DFT results

Calculations on Cd3SnSe4 [P4/mmm] with PBE yield a mean atomic volume of 24.6 Å³ per atom. Calculations on Y8C3I9 [C2/m] with r2SCAN+rVV10 yield a ρ of 5.38 g/cc, an energy relative to competing phases of 39 meV atom⁻¹, a cohesive energy of 4.79 eV atom⁻¹ and a DOS at E<sub>F</sub> of 0.27 per eV per atom. With AMSET (r2SCAN's bands fitted to HSE06's, with spin-orbit coupling), we obtain for tetragonal Mg<sub>2</sub>Zn<sub>3</sub>SeS<sub>4</sub> [I-4m2] an AMSET hole drift mobility at room temperature of 17.7 cm² V⁻¹ s⁻¹, a S (AMSET, p = 10¹⁹ cm⁻³, T = 300 K) of 441 μV K⁻¹, a p-type conductivity at p = 10¹⁹ cm⁻³ and 300 K (AMSET) of 22 S/cm, a hole mobility μ<sub>h</sub> at room temperature along the second-highest-mobility axis (AMSET) of 22 cm² V⁻¹ s⁻¹, a hole mobility at p = 10¹⁹ cm⁻³ and 300 K (AMSET) of 14 cm² V⁻¹ s⁻¹ and a Fröhlich scattering rate for holes in the pristine material at room temperature of 68.2 per ps. Measurements on LaNiO3 (R-3c) find a band gap of 0 eV (a metal, no gap). With PBEsol+DMFT at 600 K, paramagnetic, we obtain for rhombohedral perovskite LaNiO<sub>3</sub> (double counting: following, kelvin: 600) a band gap of the paramagnetic state from DMFT of 0.8 eV, a largest screened local moment along one axis from paramagnetic DMFT of 1.5 Bohr magnetons and a largest equal-time local moment ⟨m_z²⟩^(1/2) from dynamical mean-field theory (DMFT) of 1.71 Bohr magnetons. Calculations on cubic CsMnN<sub>2</sub> [Fd-3m] with r2SCAN yield a formation energy of -0.33 eV atom⁻¹. With r2SCAN, we obtain for orthorhombic MgNi<sub>4</sub>Si [Cmmm] a shear modulus of 81 GPa and a Young modulus of 209 GPa. In experiments on unstrained SiC (zincblende, F-43m), the electron mass is 0.31 m_e. Calculations on 3C-SiC [F-43m] (uniaxial [110] strain of -2.4%) with PBE+D3(BJ) yield a CBM effective mass of 0.29 m_0. Calculations on Li4Re5N10 [Cm] with r2SCAN yield a ρ of 9.85 g/cc, an energy relative to competing phases of 39 meV atom⁻¹, a cohesive energy of 5.37 eV atom⁻¹ and a DOS at E<sub>F</sub> of 0.07 per eV per atom.